DFT results

compound	symmetry	case	functional	remark	result	lab value
Sr2PtHfO6	C2/m	p-type conduction	HSE06 + spin-orbit coupling	-	thermopower at 900 K for a doping level of 1e+18 cm⁻³ 828 μV K⁻¹; thermopower at 900 K for a doping level of 1e+19 cm⁻³ 630 μV K⁻¹; thermopower at 900 K for a doping level of 1e+20 cm⁻³ 431 μV K⁻¹; thermopower at 900 K for a doping level of 1e+21 cm⁻³ 232 μV K⁻¹	-
Li5Ni4N4	P-6m2	-	r2SCAN	-	mass per unit volume 3.31 g/cm³	-
TaPd5P	P4/mmm	-	r2SCAN	-	tantalum electric field gradient (Vzz) 8.05 ×10²¹ V/m²; EFG asymmetry (Ta) 0.00; absolute value of eQV_zz/h at the tantalum nucleus 617 MHz; max. NQR freq. (Ta) 132 MHz; phosphorus electric field gradient (Vzz) 4.38 ×10²¹ V/m²; EFG asymmetry (P) 0.00	-
HfTi2Ni2Pd2As4	Pm	p-type conduction	r2SCAN + spin-orbit coupling	The undoped crystal's own electrons and holes change the coefficient by 10 μV/K or more up to 10²⁰ per cm³ at 300 K, up to 10²¹ at 600 K and up to 10²¹ at 900 K, and the second set's often at heavier doping and lower temperature too. Those values, of which some even have their sign reversed, hang on the overlap, and on giving electrons and holes the same relaxation time. r2SCAN can close a real gap. HSE06 gives these bands no gap	thermopower at 600 K for a doping level of 1e+18 cm⁻³ 4 μV K⁻¹; thermopower at 600 K for a doping level of 1e+19 cm⁻³ 5 μV K⁻¹; thermopower at 600 K for a doping level of 1e+20 cm⁻³ 13 μV K⁻¹; thermopower at 600 K for a doping level of 1e+21 cm⁻³ 51 μV K⁻¹	-
YZnAlGe2	P3m1	-	r2SCAN	-	L* 72; CIELAB a* 3; CIELAB b* -8; C*ab 9	-
HfTaSn	I4/mmm	-	r2SCAN	-	density of states at the Fermi level with spin-orbit coupling 0.44 per eV per atom	-
Y3AuIn3Ge2	P-62m	-	r2SCAN	-	resistivity × MFP, worst axis 24.2 ×10⁻¹⁶ Ω m²	-
La6NiPt2	P21/c	-	r2SCAN	-	La 5d orbital occupancy per atom 2.2; occupied La 5d band center relative to the Fermi level -1.69 eV; La 4f orbital occupancy per atom 0.1; occupied La 4f band center relative to the Fermi level -1.88 eV; Ni 3d orbital occupancy per atom 8.8; occupied Ni 3d band center relative to the Fermi level -2.41 eV	-
Sr2SnS3	Immm	electrons	r2SCAN + spin-orbit coupling	-	highest power factor normalised by the relaxation time at room temperature with a Seebeck coefficient of magnitude no less than 100 microvolts per K 27 ×10¹⁰ W/(m K² s)	-
delafossite LaCuO2	-	O vacancy	r2SCAN with HSE06 band edges	further charges may be stable	unpaired electron number in the q = +2 state 0.00; unpaired electron number in the q = +1 state 1; unpaired electron number in the q = 0 state 0.00	-
F-43m ZnS(110) on Fm-3m AgCl(110), fit 4	-	-	r2SCAN+rVV10	-	work per unit area to separate the interface into two free surfaces 0.686 J m⁻²; closest atomic contact across the interface 2.31 Å; interface dipole potential step ΔV -0.714 eV	-
Y3W2N6	I4/mmm	-	r2SCAN	-	real relative permittivity (n² − k²) at 633 nm 3.2; imaginary part of the dielectric function at 633 nm 3.4	-
copper antimony diselenide (CuSbSe2)	R3m	-	r2SCAN+rVV10	-	E_form -0.12 eV/atom	CuSbSe2 (Pnma): formation enthalpy -98.4 kJ/mol (at 298 K, by electromotive force measurements)
KUCl4	C2/c	-	r2SCAN+U	-	potassium electric field gradient (Vzz) 0.76 ×10²¹ V/m²; EFG asymmetry (K) 0.52; absolute value of eQV_zz/h at the potassium nucleus 1.11 MHz; max. NQR freq. (K) 0.580 MHz	-
Zn5HgSe3Te3	P3m1	-	HSE06	-	computed min. direct gap 1.173 eV	-
LaAgOTe	P4/nmm	-	r2SCAN	-	κph,a (300 K, r2SCAN BTE) 1.72 W/(m K); lattice thermal conductivity along the b axis at room temperature (BTE, r2SCAN) 1.72 W/(m K); c-axis lattice thermal conductivity at room temperature from the Boltzmann transport equation with r2SCAN 0.67 W/(m K); cutoff MFP giving half of the total lattice thermal conductivity at room temperature by the BTE with the r2SCAN meta-GGA 3.1 nm; average LTC at room temperature excluding isotope scattering, from r2SCAN Boltzmann transport calculations 1.37 W/(m K); Γ_4ph/Γ_total of heat-carrying phonons at room temperature (r2SCAN, BTE) 13.4 %	-